Experimental results

- B10Pb6O21 (P-1, Z = 1, diffraction): volume of the unit cell (lab-measured) 453.1 Å³
- Nb2CuO6 (Pbcn, 36 atoms per cell, diffraction): volume of the unit cell (lab-measured) 405.4 Å³
- U2AlCo2 (U3Si2 type, P4/mbm, 10 atoms per cell): volume of the unit cell (lab-measured) 174 Å³
- CdGeP2 (chalcopyrite, I-42d, 16 atoms per cell, 298 K): volume of the unit cell (lab-measured) 355.1 Å³
- Eu4I6O (P63mc, Z = 2, 293 K, diffraction): volume of the unit cell (lab-measured) 749.6 Å³
- RuB1.5 (alloy, W2B5 type, P63/mmc, 10 atoms per cell, approximate composition, X-ray diffraction): volume of the unit cell (lab-measured) 92.66 Å³
- FeGa3 (P42/mnm, 16 atoms per cell, powder X-ray diffraction with Si internal standard): volume of the unit cell (lab-measured) 257.4 Å³
- RbCoF3 (Pm-3m, Z = 1): volume of the unit cell (lab-measured) 70.44 Å³
- Ca3FeRhO6 (R-3c, hexagonal axes, 66 atoms per cell, diffraction): volume of the unit cell (lab-measured) 787.8 Å³
- ErPd2Sn (Fm-3m, 16 atoms per cell, powder X-ray diffraction): volume of the unit cell (lab-measured) 298.6 Å³
- Ba3V2O8 (R-3m, hexagonal axes, Z = 3, powder X-ray diffraction): volume of the unit cell (lab-measured) 616.2 Å³
- ZrMn6Ge6 (P6/mmm, 13 atoms per cell, 300 K, neutron powder diffraction): volume of the unit cell (lab-measured) 185.6 Å³
- Sc6Ni16Si7 (Mg6Cu16Si7 type, Fm-3m, 116 atoms per cell): volume of the unit cell (lab-measured) 1493 Å³
- CsYbP2O7 (P21/c, 44 atoms per cell, diffraction): volume of the unit cell (lab-measured) 712.7 Å³
- Sr3Co2O6 (K4CdCl6 type, R-3c, hexagonal axes, 66 atoms per cell): volume of the unit cell (lab-measured) 856 Å³
- Li2ZnI4 (Pnma, 28 atoms per cell, diffraction): volume of the unit cell (lab-measured) 890.1 Å³